K3Li2F7 (potassium lithium fluoride) (space group No. 10) was studied in r2SCAN, where its ⟨V_Bader⟩(K) equals 17.9 Å^3, its ⟨V_Bader⟩(Li) equals 2.9 Å^3 and its ⟨V_Bader⟩(F) equals 14.9 Å^3. a-Ta0.72Al0.28O2.22 was studied in r2SCAN+rVV10 (remark: a learned potential made the glass), where its phonon heat capacity Cv(500 K) in the harmonic approximation equals 0.401 J/(g K) and its phonon heat capacity Cv(600 K) in the harmonic approximation equals 0.418 J/(g K). Within r2SCAN, ordered SrMg0.5Zn1.5Pt2 (space group No. 115) is found to have a shear modulus G of 31.3 GPa, an E-modulus of 84.5 GPa, a Poisson coefficient of 0.35, a crystal density of 9.88 g/cc, a bulk modulus −V(∂P/∂V) of 92.6 GPa and a universal anisotropy of 0.23. Within r2SCAN, a (100)-oriented surface of intermetallic HfZrMnRh (space group No. 99) (MnRh-terminated, with HfZr beneath) is found to have a work function Φ of 4.12 eV. intermetallic NbNiZn (space group No. 51) was studied in r2SCAN, where its theoretical band-gap energy equals 0.00 eV. Within r2SCAN, intermetallic TaRh3 (space group No. 166) is found to have a Ta 5d orbital occupancy per atom of 3.8, a centroid of the occupied Ta 5d PDOS (EF = 0) of -3.16 eV, a Rh 4d orbital occupancy per atom of 8.2 and a centroid of the occupied Rh 4d PDOS (EF = 0) of -3.06 eV. As measured, Ca4Bi6O13 (Amm2) has a = 7.206 Å (X-ray diffraction, on the paper's own axes). Within HSE06, Ca4Bi6O13 (calcium bismuth oxide) (space group No. 38) (at 15 GPa) is found to have a unit cell dimension a of 6.993 angstrom, a b-axis length of 16.30 angstrom, a lattice constant c of 5.649 angstrom, a crystal density of 8.367 g/cc, a mean NN distance of 2.104 angstrom and a shortest O–neighbor distance in the first coordination shell of 1.997 angstrom. Na2UF8 (sodium uranium fluoride) (space group No. 139) (under biaxial strain of +1.2% in the (001) plane) was studied in HSE06, where its V/N equals 15.3 Å³/atom. intermetallic La5Sn11 (space group No. 71) was studied in r2SCAN, where its unscreened plasma energy of the conduction electrons equals 3.64 eV, its minimum unscreened ħω_p over polarizations equals 1.73 eV, its energy of the lowest plasmon mode equals 13.18 eV, its −Re(ε)/Im(ε) at a wavelength of 633 nm equals 0.17, its percentage of solar radiation absorbed by an opaque slab equals 38 % and its luminous transmittance T_lum for a 10 nm thin film equals 23 %. Within r2SCAN+rVV10, GdBi3O6 (gadolinium bismuth oxide) (space group No. 206) (remark: the magnetic order is undecided) is found to have a maximum magnetic moment on an individual atom of 6.87 μB, a saturation magnetisation μ_0M_s of 0.49 T and an energy by which FM order is favored over the best competing order of 0.0 meV per magnetic atom. intermetallic Zr2Fe (space group No. 140) was studied in r2SCAN, where its normalized volume derivative of the magnetic moment, (V/M)(dM/dV) equals 2.16 and its bulk modulus −V(∂P/∂V) equals 101 GPa. Li on Ca's site in cotunnite-type CaH2 (space group Pnma) (in the growth that favours it most) was studied in r2SCAN with HSE06 band edges, where its formation energy with the Fermi level at midgap equals 1.80 eV.